Simulation summary

According to DFT-LDA, Se5S3 [P1] has a lowest optical phonon at the zone centre (negative if imaginary) of 36.83 cm⁻¹.

At the r²SCAN+rVV10 level, MoMnSe4 [P-6m2] (at 300 K) shows a median speed (heat carriers along the worst direction) of 1.3 km/s and a median lifetime (heat carriers along the worst direction) of 130 ps.

At the r2SCAN meta-GGA level, PdNiBa2N [P4/mmm] shows a field gradient Vzz (Ba) of -21.8 ×10²¹ V/m², a field gradient's asymmetry (Ba) of 0.96, a quadrupole coupling size (Ba) of 124 MHz, a highest NQR line (Ba) of 71.1 MHz, a field gradient Vzz (Ni) of -2.87 ×10²¹ V/m² and a field gradient's asymmetry (Ni) of 0.00.

Measurements on Fe2As (P4/nmm) find a bulk modulus of 168.6 GPa (high-pressure synchrotron X-ray diffraction). According to r2SCAN meta-GGA, Fe2As [P4/nmm] has a bulk modulus of 106 GPa.

At the r2SCAN meta-GGA level, Zn3PdRh2 [Cmmm] shows a states at the Fermi level of 0.38 per eV per atom.

At the r2SCAN meta-GGA level, alpha-ThSi2-type CaSi2 shows a shear modulus of 43.3 GPa and a Young's modulus of 107 GPa.

At the r²SCANh level, AlMgRbH6 [P3m1] shows a net magnetic moment of 0.0 μB per atom.

At the MACE-MPA-0 (machine-learned potential) level, PtSr2I [P21/m] shows a volume of 34 Å³ per atom.

At the r2SCAN meta-GGA level, Pt6Rh2Fe [P42/mnm] shows a field gradient Vzz (Fe) of 0.53 ×10²¹ V/m², a field gradient Vzz (Rh) of 1.32 ×10²¹ V/m² and a field gradient's asymmetry (Rh) of 0.42.

According to r2SCAN meta-GGA, Ga2CuY2 [P4/mbm] has a theoretical band gap of 0.0 eV.

According to HSE06 hybrid DFT, PdAsO4 [Cm] has a sizes of the largest moments within atomic spheres (Pd) of 0.55 μB.

Measurements on Mn3O4 (hausmannite, I41/amd) find an ordered moment of 3.17 μB (for Mn, 29 K, octahedral B' site). According to HSE06 hybrid DFT, CaMn2O4-type Mn3O4 has a sizes of the largest moments within atomic spheres (Mn) of 4.23 μB.

According to r2SCAN meta-GGA, Al2Pd9V [P4/mmm] has an electrons per atom (filled shells, V 3d) of 3.7, a band centre from the Fermi level (filled shells, V 3d) of -2.19 eV, an electrons per atom (filled shells, Pd 4d) of 9.3, a band centre from the Fermi level (filled shells, Pd 4d) of -2.99 eV, an electrons per atom (filled shells, Al 3p) of 1.9 and a band centre from the Fermi level (filled shells, Al 3p) of -3.94 eV.

At the HSE06 hybrid DFT level, a tetragonal AgAlSe2(101)/tetragonal CuInSe2(101) stack, coincidence cell 4 (remark: this method missed its lab check) shows a valence offset (film less substrate) of -0.67 eV and a conduction offset (film less substrate) of 0.90 eV.

According to r²SCAN+U, MnV3O7 [Pnma] has a net magnetic moment of 0.7 μB per atom.

According to r²SCAN+U, NiFeB2O6 [R-3] has a log moment slope with log volume of 0.40 and a hydrostatic bulk modulus of 160 GPa.

At the r2SCAN meta-GGA level, Ni7Mn3Ge2 [I4/mmm] shows an interband ε2 (3 eV) of 13 and an interband ε2 (5 eV) of 8.4.

According to r2SCAN meta-GGA, HfAl4GeSb [P4/nmm] has a theoretical band gap of 0.0 eV.

According to SevenNet-0 (machine-learned potential), Ga2Al2P3N [P3m1] has a bulk modulus of 88 GPa.

At the r2SCAN meta-GGA level, a (103)-oriented Fe2YB2 surface [I4/mmm] (Fe termination above B) shows a moment within spheres of topmost atoms (Fe) of 2.59 μB.

Experimentally, Al5Co2 (P63/mmc) has a volume of 13.67 Å³/atom (diffraction). At the DFT-LDA level, Al5Co2 [P63/mmc] shows a volume of 13 Å³ per atom.

According to strained cells' levels (r²SCAN, without spin-orbit coupling), YScTe3Se [P-1] (temperature: 600, bands: hse06, carriers: electrons, doping: 19) has an electrons' deformation potential of 5.5 eV.

According to r²SCAN with HSE06 band edges, S replacing P in B6P [R-3m] has an emission width at 300 K (hole capture at charge 0) of 0.37 eV.

According to r2SCAN meta-GGA, a (0001)-oriented hexagonal close-packed La surface has a surface energy of 0.7 J/m².

According to r²SCAN+rVV10 shifted to the HSE06 gap, C6H8Cl2N2Pd [P2/c] has a refractive index at long wavelengths of 1.81, an electronic permittivity of 3.27, a refractive index at 589 nm of 1.85, a birefringence at long wavelengths of 0.251, a birefringence at 589 nm of 0.274 and a Abbe number of 29.

According to N12, Ru2MgGe2 [I4/mmm] has an elastic constant C33 of 208.6 GPa, an elastic constant C44 of 20.07 GPa, a Poisson's ratio (Hill average) of 0.393, a longitudinal speed of sound in a polycrystal of 5.030 km/s, a transverse speed of sound in a polycrystal of 2.115 km/s and an elastic Debye temperature of 279.0 K.

According to r²SCAN+rVV10, the tetragonal Nb5Si3(100)/tetragonal Ta2Se(001) interface has a work of separation of 1.29 J/m², a shortest distance across of 2.51 Å and a contact potential of 0.636 eV.

At the r2SCAN meta-GGA level, InPdSr [Pbcm] shows a resistivity times mean free path along worst axis of 72.4 ×10⁻¹⁶ Ω m².

At the r2SCAN meta-GGA level, In2AuLa6 [P-62m] shows an elastic constant (C11) of 61.6 GPa, an elastic constant (C12) of 28.4 GPa, an elastic constant (C13) of 28.0 GPa, an elastic constant (C33) of 41.4 GPa and an elastic constant (C44) of 20.1 GPa.

According to r²SCAN+SOC, Na3I2Br [Immm] has a r2SCAN gap with the coupling of 4.18 eV.

At the r2SCAN meta-GGA level, Pt2Co [Cm] shows a net magnetic moment of 1.0 μB per atom.

At the r²SCAN+rVV10 level, Ca3K2I8 [C2/m] shows an electrons per atom (filled shells, K 3p) of 6.0, a band centre from the valence band top (filled shells, K 3p) of -12.61 eV, an electrons per atom (filled shells, I 5p) of 5.7 and a band centre from the valence band top (filled shells, I 5p) of -1.04 eV.